G0W0 with spin-orbit coupling run on KIn3As2Se2 (I-4m2) finished: computed band-gap energy = 1.17 eV
GGA-PBEsol run on Al8 B18 Zr1 (C2/m), near pair finished: mean density of states in a window of roughly ±0.4 eV centred on EF = 0.137 states/eV per atom, pair interaction energy (negative = attractive) = -0.280 eV
r2SCAN+D3(BJ) run on N2 O2 S3 (C2/c), at 2 GPa finished: unit-cell parameter a = 15.91 angstrom, length of lattice vector b = 4.373 angstrom, unit-cell edge length c = 6.132 angstrom, volumetric mass density = 2.453 g/cc, mean nearest-neighbour (NN) spacing = 1.513 angstrom, smallest first-neighbour distance of sulfur = 1.470 angstrom [experiment: N2 O2 S3 (C2/c): a = 16.329, b = 4.518 Å (X-ray structure determination, on the paper's own axes)]
r²SCAN run on Mo2 V7 (C2/m), +2.25% equibiaxial strain in (100), other strain components zero finished: mean nearest-neighbour (NN) spacing = 2.625 angstrom, smallest first-neighbour distance of molybdenum = 2.607 angstrom, longest Mo bond length in the first coordination shell = 2.669 angstrom
r²SCAN run on As7 Gd2 Ni12 (P6̄) finished: (ρλ)_max (worst transport axis) = 51.0 ×10⁻¹⁶ Ω m², degree of spin polarization of the current = -4 %
DD-RSH-CAM run on Al1 O3 Y1 (Pnma), substitutional Mg impurity at the Y site (remark: further charges may be stable) finished: transition level ε(+/-) measured from the VBM = 1.86 eV, transition level ε(+/-) measured down from the CBM = 7.08 eV
HSE run on F2 Ge1 O4 V2 (Pnma) finished: highest V on-site moment magnitude within atom-centered spheres = 1.51 μ_B
r²SCAN run on As1 Na1 O5 Th1 (C2/c) finished: NN As–O separation = 1.69 angstrom, NN Th–O separation = 2.19 angstrom, NN Na–O separation = 2.25 angstrom
r²SCAN run on In₂O₃-SnO₂-Ga₂O₃ glass (molar ratio 69.9:23:7.1) (remark: a learned potential made the glass) finished: static dielectric constant ε0 = 16.688
GGA-PBEsol run on Ba3 La1 O4 (C2/m), ε_biax = -3% in the (001) plane finished: lowest zone-center optical phonon frequency (negative if imaginary) = 80.21 cm⁻¹
SOGGA run on Al2 Co3 Ge2 (Immm) finished: mean density of states in a window of roughly ±0.2 eV centred on EF = 0.477 states/eV per atom
r²SCAN run on Cu1 Pt1 Sb1 (Cmce) finished: mean density of states in a window of roughly ±0.4 eV centred on EF = 0.357 states/eV per atom
r2SCAN shifted to the HSE06 gap run on Tutton salt Tl₂Zn(SO₄)₂·6H₂O finished: refractive index in the long-wavelength limit = 1.64, electronic dielectric constant = 2.69, n(589 nm) = 1.66, static electronic birefringence = 0.012, birefringence at 589 nm = 0.013, νd = 48 [experiment: refractive index = 1.6093 (at 589 nm, middle principal value), size of the birefringence = 0.0237 (monoclinic Tutton's salt, single crystal, at 589 nm)]
r2SCAN with HSE06's shift run on HfO₂–Nb₂O₅–MgO–Al₂O₃ glass (65.9 mol% HfO₂, 15 mol% Nb₂O₅, 14.4 mol% MgO, 4.8 mol% Al₂O₃) (remark: a learned potential made the glass) finished: computed Eg (Tauc) = 4.427 eV, n at 633 nm = 2.086
r²SCAN run on Au6 Ca1 Sb2 (C2/m) finished: DOS at EF with SOC = 0.32 per eV per atom
r2SCAN+rVV10 run on As2 Ce1 Na2 (P3̄m1) finished: me* (∥ ab) = 42 mₑ
r²SCAN run on C1 Rh1 V2 (P6₃/mmc), neutral C vacancy, C-rich chemical potentials finished: ΔEf = 2.21 eV
r²SCAN run on La1 Mg1 N3 (P1̄) finished: La 5d contribution to N(EF) in states per eV per La atom = 0.12, La 4f contribution to N(EF) in states per eV per La atom = 0.078, N 2p contribution to N(EF) in states per eV per N atom = 0.24
r2SCAN+U run on K2CoP4O12 (Cc) finished: mean net atomic charge of K from Bader analysis = 0.90 e, mean net atomic charge of Co from Bader analysis = 1.52 e, mean net atomic charge of P from Bader analysis = 3.87 e, mean net atomic charge of O from Bader analysis = -1.57 e
r2SCAN+rVV10 run on Ag2 Se2 Te1 (C2/m) (remark: metallic, and in good metals electrons carry most of the heat) finished: bulk-to-shear modulus ratio = 5.90, longitudinal wave speed cL = 3.29 km/s, transverse wave speed cT = 1.22 km/s, average sound velocity = 1.39 km/s, Debye characteristic temperature = 144 K, κph,min = 0.38 W/(m K)
r2SCAN+U run on In1 Mo1 O6 Sn1 (P4₂nm) finished: magnetization M = 0.00 μB/atom
r²SCAN run on B12 H12 Rb2 (Fm3̄), 300 K finished: cubic anharmonic force as a percentage of the harmonic force at classical thermal displacements = 16
r²SCAN run on Ba2 Ir1 Zn1 (Amm2) finished: bare Drude plasma energy = 3.18 eV, lowest principal unscreened plasma frequency = 2.00 eV, first (lowest) plasmon energy = 8.14 eV, fraction of incident sunlight absorbed by an opaque specimen = 50 %, T_vis of a 10 nm film = 32 %, width of the photon-energy range with hyperbolic dispersion = 0.00 eV
r²SCAN run on As1 Au1 O1 S1 (P2₁) finished: electronic dielectric constant = 5.21, vibrational part of the static dielectric constant = 1.78, index of refraction (n) = 2.28, birefringence = 0.250, reflectivity below the band gap = 0.153, electronic polarisability = 12.8 Å³ per formula unit